CaB5O7F3 (No. 36) | r²SCAN | volume: 10.3 Å³/atom
Pb6LaO7Br (No. 63) | r²SCAN+rVV10 | volume: 20.8 Å³/atom [measured: volume = 21.02 Å³/atom (293 K, diffraction)]
Zn4SeTe2S (No. 8), -0.8% strain applied along the [001] axis | Stillinger-Weber (force field) | volume: 24.8 Å³/atom
CaMgCo2Si2 (No. 164) | PBEsol | volume: 15.8 Å³/atom
TaTi2Se4Te2 (No. 156), ε_biax = -2% in the (0001) plane | rev-vdW-DF2 | volume: 23.6 Å³/atom
Hf3Zn2In (No. 123), -0.5% strain applied along the [001] axis | HSE06 | volume: 19.2 Å³/atom
LaNb2Co9 (No. 166) | r²SCAN | volume: 13.6 Å³/atom
InGaN2 (No. 156) | PBEsol | volume: 13.4 Å³/atom
Ga3AsSb2 (No. 156), at a pressure of 8 GPa | r²SCAN | volume: 24.1 Å³/atom
Ti2IBr2Cl (No. 31) | r²SCAN+U+rVV10 | volume: 28.9 Å³/atom
Hf4PS5 (No. 12) | r²SCAN | volume: 20.4 Å³/atom
VReFe4 (No. 216) | rMS-RPBEl (remark: doubtful) | volume: 11.8 Å³/atom